Calculated properties

Calculations on K₂PbCrCl₆ in P1̄ with r2SCAN+U+rVV10 yield a volume of 28 Å³ per atom. With r2SCAN+rVV10, we obtain for I-42d CuGaTe2(103) on C2/m Al2O3(100) a work of separation of 0.28 J/m², a shortest distance across of 2.07 Å and an interface dipole of 0.29 eV. With r²SCAN, we obtain for ThCr₄Al₈ in I4/mmm a bulk modulus of 99 GPa. With r²SCAN, we obtain for monoclinic Cr₃Se₄ a bulk modulus of 70 GPa. With r²SCAN, we obtain for BaRh3Ga2 in P6/mmm a bulk modulus of 126 GPa. Calculations on CaBi in P63/mmc with PBEsol+SOC yield an electron phonon coupling lambda of 0.24, a three lowest branches share of lambda of 19 %, a superconducting temperature of 0.00 K, a superconducting temperature anisotropic of 0.00 K, a Sommerfeld coefficient with phonon enhancement of 1.5 mJ/(K² mol of formula units) and a states of both spins at Fermi level of 0.25 per eV per atom. With r2SCAN+SOC, we obtain for TiAsTe in Immm (remark: The undoped crystal's own electrons and holes change the coefficient by 10 μV/K or more up to 10²¹ per cm³ at 300 K, up to 10²¹ at 600 K and up to 10²¹ at 900 K, and the second set's often at heavier doping and lower temperature too. Those values, of which some even have their sign reversed, hang on the overlap, and on giving electrons and holes the same relaxation time. r2SCAN can close a real gap. HSE06 gives these bands no gap) a undoped conductivity over relaxation time (300 K) of 40 ×10¹⁸ per Ω m s, a undoped conductivity over relaxation time (600 K) of 44 ×10¹⁸ per Ω m s and a undoped conductivity over relaxation time (900 K) of 52 ×10¹⁸ per Ω m s. Calculations on the ruthenium(0001)–yttrium fluoride (111) interface with r2SCAN+rVV10 (remark: this method failed a lab check: a work of adhesion's change between two substrates) yield a work of separation of 0.78 J/m², a work of adhesion (at most twice the metal's surface energy) of 0.78 J/m² and a contact angle of 140 degrees. With r2SCAN+rVV10, we obtain for copper dialuminide (110) on cubic cadmium sulfide (110) (remark: this method failed a lab check: work of separation) a work of separation of 1.14 J/m². Calculations on Pr substituting for Sr (PrSr) in Ba₄SrO₅ in I4/m with HSE06 (remark: 4f levels left out) yield a transition level above valence band (+1/0) of 3.49 eV and a transition level below conduction band (+1/0) of 0.00 eV. Calculations on S on As's site next to Se on As's site in zinc-blende GaAs in F-43m with HSE06 (remark: the host may rearrange around S_As–Se_As(0)) yield a binding energy (positive if they attract) (Fermi level at the conduction band's bottom) of 0.06 eV and a binding energy (positive if they attract) (between neutral defects) of 0.06 eV. Calculations on Cr₂IrC in P6₃/mmc with r²SCAN yield a colour CIELAB (L*) of 85, a colour CIELAB (a*) of -1, a colour CIELAB (b*) of -1 and a colour CIELAB (C*) of 1. Calculations on RbBaCrH₆ in F4̄3m with r²SCAN yield an energy above hull of 0.0 meV/atom, a cohesive energy of 2.66 eV/atom and a density of 3.41 g/cm³. With r²SCAN, we obtain for MnPS in P2₁/c a states at the Fermi level of 0.13 per eV per atom. With r²SCAN, we obtain for Sc₆Fe in Pnma an electrons per atom (filled shells, Sc 3d) of 1.9, a band centre from the Fermi level (filled shells, Sc 3d) of -1.23 eV, an electrons per atom (filled shells, Fe 3d) of 7.1 and a band centre from the Fermi level (filled shells, Fe 3d) of -1.73 eV. Measurements on NbAs (I41md) find a bulk modulus of 180 GPa (tetragonal, high-pressure XRD). With PBEsol, we obtain for NbAs in I4₁md a bulk modulus of 177 GPa. Calculations on CsAgS in P4/nmm with PBEsol yield a lowest optical phonon at the zone centre (negative if imaginary) of 47.89 cm⁻¹. With HSE06, we obtain for a vacant Mg site (VMg) in layered hexagonal MgMoN₂ a transition level above valence band (0/-1) of 0.03 eV, a transition level below conduction band (0/-1) of 1.22 eV, a transition level above valence band (-1/-2) of 0.10 eV and a transition level below conduction band (-1/-2) of 1.14 eV. With r2SCAN+rVV10, we obtain for Ta₀.₇₂Sr₀.₂₈Ox glass (remark: a learned potential made the glass) a density of 7.061 g/cm³, a Young's modulus of 85.701 GPa, a mean coordination of the cations of 6.335, a mean bond length of 2.196 Å and a formation energy of -3.161 eV/atom. With r²SCAN, we obtain for Eu2In in Pnma an absorption of a small sphere in water (400 to 700 nm) of 25 μm²/μm³ and an absorption of a small sphere in water (700 to 1350 nm) of 7.0 μm²/μm³. With r²SCAN, we obtain for L21 Ru₂NbGa a plasma frequency of 1.22 eV, a rms Fermi velocity of 4.38 ×10⁵ m/s and a resistivity times mean free path of 147 ×10⁻¹⁶ Ω m². Calculations on BaGd₂ZnO₅ in Pnma with r2SCAN and HSE06 yield an electronic permittivity of 4.10, an ionic permittivity of 17.2, a refractive index of 2.03, a birefringence of 0.022, a reflectance below the gap of 0.115 and an electronic polarisability of 15.6 Å³ per formula unit. With r²SCAN, we obtain for Rb2Th(AsO4)2 in P21/c a r2SCAN gap without the coupling of 5.00 eV. With PBEsol, we obtain for CoGeNi₂Si₄ in Pmm2 a volume of 13 Å³ per atom. Calculations on a (110)-oriented surface of Mg₅IrPd₄ in P4/mmm (thickness t = 9.0 Å) with PBEsol (remark: doubtful) yield a density of states within about 0.2 eV of the Fermi level of 0.464 states/eV per atom. Calculations on Nb3Mn3Ge2Si in P-62m with r²SCAN yield a states at the Fermi level per eV per atom of its element (Nb 4d) of 0.81, a states at the Fermi level per eV per atom of its element (Mn 3d) of 0.53, a states at the Fermi level per eV per atom of its element (Ge 4s) of 0.005, a states at the Fermi level per eV per atom of its element (Ge 4p) of 0.095 and a states at the Fermi level per eV per atom of its element (Si 3p) of 0.079. Calculations on a neutral H interstitial in HfGe5N8 in R-3m (28-atom cell, from the pure elements) with HSE06 (remark: doubtful: it includes the strain energy of another functional's geometry) yield a formation energy of 1.7 eV. Calculations on Rb2HgF5 in C2/c with r²SCAN yield an elastic constant (C11) of 39.3 GPa, an elastic constant (C12) of 20.1 GPa, an elastic constant (C13) of 23.8 GPa, an elastic constant (C22) of 42.3 GPa, an elastic constant (C23) of 30.9 GPa and an elastic constant (C33) of 46.6 GPa. Calculations on Sr₅Al in P4/mmm with r²SCAN yield a plasma frequency of 1.94 eV, a rms Fermi velocity of 4.72 ×10⁵ m/s, a resistivity times mean free path of 71.5 ×10⁻¹⁶ Ω m², a lowest plasma frequency of 0.07 eV, a highest plasma frequency of 2.38 eV and a resistivity times mean free path along best axis of 47.8 ×10⁻¹⁶ Ω m². Calculations on CmV(PO₄)₂ in C2 with r2SCAN+U yield a largest spin moment within a sphere of 6.50 μB. Calculations on LiNdP₄O₁₂ in C2/c with r²SCAN yield an elastic constant (C11) of 125 GPa, an elastic constant (C12) of 14.7 GPa, an elastic constant (C13) of 38.1 GPa, an elastic constant (C22) of 130 GPa, an elastic constant (C23) of 36.2 GPa and an elastic constant (C33) of 112 GPa. Calculations on CsTiSe₂ in C2/c with HSE06 yield a calculated band gap of 1.9 eV.